* K₆O(SO₄)₂ (space group Fm-3m, #225): DFT-r2SCAN E above hull 22 meV atom⁻¹, cohesive energy 4.02 eV atom⁻¹, density ρ 2.37 g/cm^3
* ZrNb2Al5 (space group I4/mmm): DFT-r2SCAN CIELAB lightness L* 77, colour parameter a* 0.00, color parameter b* -1, chroma in the CIE L*a*b* colour space 1
* LaPd₂Ge₂ (space group I4/mmm, #139): DFT-r2SCAN rms vibrational amplitude of lanthanum along a single axis at T = 0 K 0.036 Å, rms vibrational amplitude of palladium along a single axis at T = 0 K 0.044 Å, rms vibrational amplitude of germanium along a single axis at T = 0 K 0.043 Å
* ZrAgIn (space group F-43m, #216): DFT-r2SCAN volume 23 Å^3/atom
* HgF₂ (space group Fm-3m, #225): DFT (LDA) volume 14 Å^3/atom; vs lab value: volume 14.17 Å³/atom (diffraction)
* Dy2W3O12 (space group C2/c): DFT-r2SCAN energy separation ΔE to the next valence band 0.00 eV
* Sr₅Sb₃F (space group I4/mcm, #140): r²SCAN+rVV10 vibrational free energy at 50 K 20 meV atom⁻¹, vibrational free energy at 100 K 14 meV atom⁻¹, vibrational free energy at 200 K -14 meV atom⁻¹, vibrational free energy at 298 K -53 meV atom⁻¹, vibrational free energy at 600 K -218 meV atom⁻¹, vibrational free energy at 1000 K -495 meV atom⁻¹
* KAmSe₄ (space group P4/nbm, #125): r²SCAN+rVV10 normalized first moment of the occupied Se 4p projected density of states about E_F -2.75 eV
* Cd₃Zn₃S₄Se₂(1 0 0) slab (space group C2, #5), d_slab = 18.1 Å: DFT (LDA) (remark: doubtful: it includes the strain energy of another functional's geometry) surface energy γ 0.5 J/m²
* TiNbB₄ (space group P6/mmm, #191): DFT-r2SCAN ε″ (interband, 0.5 eV) 41, ε″ (interband, 0.75 eV) 26, ε″ (interband, 1 eV) 27, ε″ (interband, 1.25 eV) 24, ε″ (interband, 1.5 eV) 18, ε″ (interband, 2 eV) 15
* LiRuTeO6 (space group P42nm): DFT-r2SCAN valence-band separation E_v1 − E_v2 within the VBM spin channel 0.05 eV
* Rb₆MgS₄ (space group P6₃mc, #186): r²SCAN + spin-orbit coupling bandgap (r2SCAN, SOC included) 2.40 eV
* IrNi₂InB (space group P4/mmm, #123): DFT-r2SCAN volume 13 Å^3/atom
* Tl₃Np₂TiS₆ (space group C2/m, #12): DFT-r2SCAN hole effective mass at 4° from the normal to the bc plane 1.3 m0, hole effective mass along the b axis 2.7 m0, hole effective mass at 4° from the c axis 4.6 m0
* Sc3Ni2CuAl3 (space group P-62m): DFT-r2SCAN CIELAB lightness L* 81, colour parameter a* -1, color parameter b* 2, chroma in the CIE L*a*b* colour space 2
* monolayer WS2 on IrO2(110): r²SCAN+rVV10 unrelaxed separation energy per unit area 0.577 J/m², vertical separation d_z at the interface 2.15 Å, contact work function 6.01 eV, ΔE_vac on adding the sheet -0.663 eV
* Sr₃TaO₆ (space group C2/m, #12): DFT-r2SCAN volume magnetization μ_0M 0.075 T, spin polarization at E_F -100 %
* BaCa₂Zn₂Si₂ (space group R-3m, #166): DFT-r2SCAN distance between the nearest zinc and silicon atoms 2.56 Å, distance between the nearest calcium and zinc atoms 2.97 Å, distance between the nearest barium and silicon atoms 3.57 Å
* Y₆C₂N (space group C2/m, #12): r²SCAN+rVV10 (remark: metallic, and in good metals electrons carry most of the heat) K/μ 2.01, longitudinal sound velocity v_L 5.00 km s⁻¹, sound velocity v_T (shear mode) 2.74 km s⁻¹, average speed of sound 3.05 km s⁻¹, θ_D 323 K, κ_ph,min 0.74 W/(m·K)
* Sc4CoRu7Sb4 (space group P-43m): DFT-r2SCAN (remark: the magnetic order is undecided) max. atomic moment 1.36 μ_B, volume magnetization μ_0M 0.05 T, absolute value of the spin polarization at E_F 77 %
* GeB2O5 (space group P21/c): DFT-HSE06 calculated bandgap 5.7 eV
* P-1 In4Sn3O12(001) on P63/mmc InSe(0001): r²SCAN+rVV10 with HSE06 band edges E_v(film) - E_v(substrate) -2.09 eV, E_c(film) - E_c(substrate) -0.435 eV
* BaMnF4 (space group Cmc21): r²SCAN+U volume 16 Å^3/atom; vs lab value: volume 15.93 Å³/atom (245 K, diffraction)
* CuTeSeCl (space group P2₁/c, #14): r²SCAN+rVV10 main component V_zz of the EFG tensor at Se -38.9 ×10²¹ V/m², η_Q(Se) 0.63, main component V_zz of the EFG tensor at Cl -6.70 ×10²¹ V/m², η_Q(Cl) 0.80, unsigned quadrupole coupling constant (QCC) of Cl 13.2 MHz, highest pure quadrupole resonance frequency of chlorine 7.29 MHz